Computed values

We ran HSE06 on NiMgCuF6 (P42nm, #102) and found that its theoretical E_gap is 4.19 eV. When GaCuRhCa2 (Imm2, #44) (external pressure of 2 GPa) is calculated with r2SCAN+SOC, the theoretical E_gap is 0.00 eV. In experiments on unstrained Ti (P63/mmc), the band gap is 0 eV (a metal, no gap). When omega-phase Ti (+1% uniaxial deformation along [0001], cell otherwise fixed) is calculated with WC, the theoretical E_gap is 0.00 eV. We ran HSE12 on Pt10RhIr (C2/m, #12) (+1.5% isotropic strain within the (001) plane) and found that its theoretical E_gap is 0.00 eV. When ThAl2CaO6 (Pmn21, #31) is calculated with HSE06, the theoretical E_gap is 6.89 eV. When RuWTa4 (P4/mmm, #123) is calculated with LDA (VWN), the theoretical E_gap is 0.00 eV. We ran r²SCAN on IrCuZnAl (I-4m2) and found that its theoretical E_gap is 0.00 eV. We ran HSE06 on TcSmBaN4 (P21/m, #11) (remark: 4f levels left out) and found that its theoretical E_gap is 2.67 eV. In experiments on GeO2 (rutile, P42/mnm), the band gap is 4.68 eV. When GeO2 (Pmn21, #31) is calculated with HSE06, the theoretical E_gap is 4.10 eV. When the (11-20) surface plane of Cd2MgS2Te (P3m1, #156) (film 8.5 angstroms in thickness) is calculated with HSE06, the theoretical E_gap is 2.40 eV. When PbCl2 (orthorhombic, Pnma) is measured, the band gap is 4.86 eV (5 K, from n=1 and n=2 excitons, assumed hydrogenic, exciton series). When PbCl2 (Fm-3m) is calculated with HSE06, the theoretical E_gap is 4.36 eV. We ran HSE06 on Ti2Tb2O5S2 (I4/mmm, #139) (remark: 4f levels left out) and found that its theoretical E_gap is 1.89 eV.